Calculated properties

| compound | space group | system | theory | E<sub>f</sub> [eV atom⁻¹] | experiment |
|---|---|---|---|---|---|
| Ni4Al2BiSb | Pm | - | PET-OMat-S (machine-learned potential) | -0.23 | - |
| ErZnF₅ | Immm | - | r2SCAN | -3.66 | - |
| Nb<sub>4</sub>Ru<sub>4</sub>TcY | R-3m | - | r2SCAN | -0.30 | - |
| FeRuP | Pnma | no spin | r2SCAN | -0.33 | - |
| Ac<sub>2</sub>MgO<sub>6</sub>Zr | R-3 | - | r2SCAN | -3.59 | - |
| rock-salt cerium mononitride | - | - | PBEsol | -1.55 | formation enthalpy = -331 kJ/mol, or -1.715 eV/atom (298 K) |
| Bi<sub>2</sub>I<sub>5</sub>Li<sub>11</sub> | R3m | - | r2SCAN+rVV10 | -0.99 | - |
| zirconium monobromide | P3m1 | - | r2SCAN+rVV10 | -1.11 | - |
| Ga<sub>5</sub>Ni<sub>4</sub> | R-3m | - | PBE | -0.36 | - |
| Pt5Sn | Cmmm | - | PBE | -0.21 | - |
| BeGe<sub>2</sub>MnNa | P4/nmm | - | r2SCAN | -0.04 | - |
| HfZrIr6 | P4/mmm | - | r2SCAN | -0.82 | - |
| CuGeSc | P6<sub>3</sub>mc | - | r2SCAN | -0.71 | - |
| K4HfSe4 | P-43m | - | HSE06 | -1.19 | - |
| CdIn<sub>2</sub>PdPt<sub>2</sub> | Cmmm | - | r2SCAN+rVV10 | -0.50 | - |
| BiGeTe<sub>3</sub> | P-31m | - | r2SCAN+D4 | -0.19 | - |
| CoMnO3 | R-3 | - | r2SCAN+U | -1.68 | - |
| C<sub>2</sub>SiTa | P3m1 | - | PBEsol | 0.10 | - |
| Bi<sub>3</sub>I<sub>9</sub>La<sub>2</sub>Te<sub>3</sub> | Cm | - | HSE06+D3 | -0.98 | - |
| Ge<sub>4</sub>Ir<sub>3</sub>La<sub>2</sub> | Cmcm | - | r2SCAN | -0.88 | - |
| tetragonal LaOCl | P4/nmm | - | r2SCAN | -3.51 | formation enthalpy = -1005 kJ/mol (powder, 298 K, LaCl3 hydrolysis equilibrium with La solution calorimetry) |
| MgNd<sub>2</sub>O<sub>6</sub>Pt | P2<sub>1</sub>/c | - | r2SCAN | -2.71 | - |
| Al<sub>2</sub>Hf<sub>5</sub>N<sub>2</sub>Zr | Cm | - | PET-MAD-S 1.6 (machine-learned potential) | -1.05 | - |
| AlSeSi | R-3m | - | r2SCAN+rVV10 | -0.57 | - |
| Cs₂Mn₄Sb₃H | Amm2 | - | r2SCAN+rVV10 | -0.30 | - |
| ZrVC2 | P4/mmm | - | PBEsol | -0.51 | - |
| Na2SrCdAs2 | Pmc21 | - | r2SCAN+rVV10 | -0.83 | - |
| Ca<sub>2</sub>NiPd | Fm-3m | - | r2SCAN+rVV10 | -0.24 | - |
| LiNa<sub>2</sub>Sn | P6<sub>3</sub>/mmc | - | r2SCAN | -0.22 | - |
| KSbS2 | C2/c | - | HSEsol | -0.80 | - |
| calcium hexafluoroplumbate | R-3 | - | PBE | -2.68 | - |
| B2 YZn | Pm-3m | - | r2SCAN | -0.39 | formation enthalpy = -89.79 kJ/mol (powder, 298 K, zinc vapour pressure by dew point) |